Laboratory data

Experiment gives C10H12CuNa2O16 (P-1, 41 atoms per cell, 295 K, diffraction) a conventional cell volume of 420.8 Å³. Experiment gives BaFe2Se3 (orthorhombic, double chains of edge-sharing FeSe4 tetrahedra, Pnma, Z = 4, Pnma setting, powder XRD) a conventional cell volume of 596.3 Å³. Experiments find that Fe2(PO4)O (β, I41/amd, 32 atoms per cell) has a conventional cell volume of 354.7 Å³. Experiment gives Rb4CdBr6 (R-3c, hexagonal axes, 66 atoms per cell, diffraction) a conventional cell volume of 2393 Å³. Experiments find that C4N4S3 (Pbcn, Z = 4, single crystal, 293 K, single-crystal X-ray diffraction) has a conventional cell volume of 717.7 Å³. Experiment gives Li3BO3 (P21/c, 28 atoms per cell, diffraction) a conventional cell volume of 244.6 Å³. Experiments find that CoCO3 (calcite type (cobalticalcite), R-3c, hexagonal axes, 30 atoms per cell, 299 K, X-ray diffraction) has a conventional cell volume of 281.1 Å³. Experiments find that Ga2Ho (AlB2 type, P6/mmm, Z = 1) has a conventional cell volume of 61.74 Å³. Experiment gives Li2Ti2P3O12 (Pbcn, Z = 4, 290 K, diffraction) a conventional cell volume of 896.1 Å³. Experiments find that GdBa2SbO6 (Fm-3m, Z = 4) has a conventional cell volume of 611.5 Å³. Experiment gives CsH3C3SN2O3 (P21/c, Z = 4, 298 K, diffraction) a conventional cell volume of 707 Å³. Experiment gives Cu6GeWS8 (catamarcaite, hexagonal, P63mc, Z = 2) a conventional cell volume of 607.4 Å³. Experiment gives Sb4Te3 (R-3m, hexagonal axes, Z = 6, 293 K, diffraction) a conventional cell volume of 1323 Å³. Experiment gives B5H8C3 (P-1, Z = 4, 296 K, diffraction) a conventional cell volume of 609.2 Å³. Experiments find that OsB2 (orthorhombic OsB2 type, Pmmn, Z = 2, single crystal, 100 K, Pmmn setting, single-crystal XRD) has a conventional cell volume of 54.71 Å³. Experiment gives CaCe2CF2 (R3, hexagonal axes, 108 atoms per cell, diffraction) a conventional cell volume of 3696 Å³. Experiments find that NbCu3Te4 (P-43m, Z = 1, powder) has a conventional cell volume of 207.8 Å³. Experiment gives InMo6S8 (rhombohedral, R-3, Z = 3, hexagonal axes) a conventional cell volume of 827.7 Å³. Experiment gives NaNbO3 (phase II, tetragonal, P4/mbm, Z = 2, 873 K) a conventional cell volume of 122.1 Å³. Experiments find that K2PtF6 (P-3m1, Z = 1, diffraction) has a conventional cell volume of 133.3 Å³. Experiments find that FePO4 (P3121, Z = 3, diffraction) has a conventional cell volume of 250.9 Å³. Experiments find that LaS (Fm-3m, Z = 4) has a conventional cell volume of 200.7 Å³. Experiment gives VN (Fm-3m, 8 atoms per cell, 293 K, diffraction) a conventional cell volume of 70.59 Å³. Experiment gives Cs2NpBr6 (Fm-3m, 36 atoms per cell, diffraction) a conventional cell volume of 1361 Å³.